How well do first-principles methods describe rock-salt SnTe (Fm-3m)?

C11
- calculated, BLYP: 86.1 GPa
- calculated, PBE+D3: 138 GPa
- calculated, DFT-LDA: 148 GPa
- calculated, PBE0: 126 GPa
- calculated, B3LYP: 96.5 GPa
- calculated, OFR2: 139 GPa
- calculated, r²SCANh: 128 GPa
- calculated, r²SCAN+SOC: 124.3 GPa
- calculated, DFT (PBEsol): 138.1 GPa
- calculated, DFT (PBE): 116.9 GPa
- calculated, SCAN: 125.8 GPa
- calculated, optB86b-vdW: 128 GPa
- calculated, r2SCAN meta-GGA: 126.5 GPa
- calculated, PW91: 116.8 GPa
- lab: 112.5 GPa (298 K)
- lab: 109.3 GPa (cubic, 293 K)

Debye temperature
- calculated, DFT-LDA: 234 K
- calculated, SCAN: 219.7 K
- calculated, optB88-vdW: 210.9 K
- calculated, SevenNet-0 (machine-learned potential): 213.2 K
- calculated, TPSS: 217.1 K
- calculated, AM05: 225.3 K
- calculated, MACE-MPA-0 (machine-learned potential): 188.7 K
- calculated, DFT (PBEsol): 227.7 K
- calculated, DFT (PBE): 216.5 K
- calculated, vdW-DF: 206.6 K
- calculated, WC: 230.2 K
- calculated, SevenNet-l3i5 (machine-learned potential): 195.1 K
- calculated, r2SCAN meta-GGA: 227.6 K
- calculated, vdW-DF-cx: 211.8 K
- lab: 130 K (calorimetric, thermodynamic Debye temperature)
- lab: 140 K (cubic)

Electronic dielectric constant
- calculated, HSEsol: 53
- calculated, HSE06 hybrid DFT: 43.8
- calculated, BLYP: 38.1
- lab: 45
- lab: 46.3 (cubic, 298 K)

Mean speed of sound
- calculated, r²SCAN+rVV10: 2.45 km/s
- lab: 2.066 km/s (polycrystal, 295 K, ultrasonic pulse-echo)

TO phonon
- calculated, DFT (PBEsol): 33.3 cm⁻¹
- calculated, vdW-DF-cx: 31.9 cm⁻¹
- calculated, AM05: 21.5 cm⁻¹
- calculated, revPBE+D3: 48.9 cm⁻¹
- calculated, DFT-LDA: 34.1 cm⁻¹
- calculated, PBEsol, harmonic, on the crystal relaxed again in that: 33.8 cm⁻¹
- calculated, PBE+D3: 35.4 cm⁻¹
- calculated, PET-OMAD, harmonic, on a structure that the potential relaxed and DFT didn't: 31.5 cm⁻¹
- lab: 3.2 meV, or 25.8 cm⁻¹ (rock salt, 4 K)

Density
- calculated, DFT-LDA: 6.744 g/cm³
- calculated, r2SCAN meta-GGA: 6.33 g/cm³
- calculated, HSE06 hybrid DFT: 6.359 g/cm³
- calculated, optB86b-vdW: 6.37 g/cm³
- calculated, DFT (PBE): 6.22 g/cm³
- calculated, HSEsol: 6.59 g/cm³
- calculated, rev-vdW-DF2: 6.31 g/cm³
- calculated, vdW-DF-cx: 6.51 g/cm³
- calculated, DFT (PBEsol): 6.599 g/cm³
- calculated, r²SCAN+rVV10: 6.45 g/cm³
- calculated, vdW-DF3-opt2: 6.36 g/cm³
- calculated, rVV10: 6.055 g/cm³
- lab: 6.45 g/cm³ (cubic)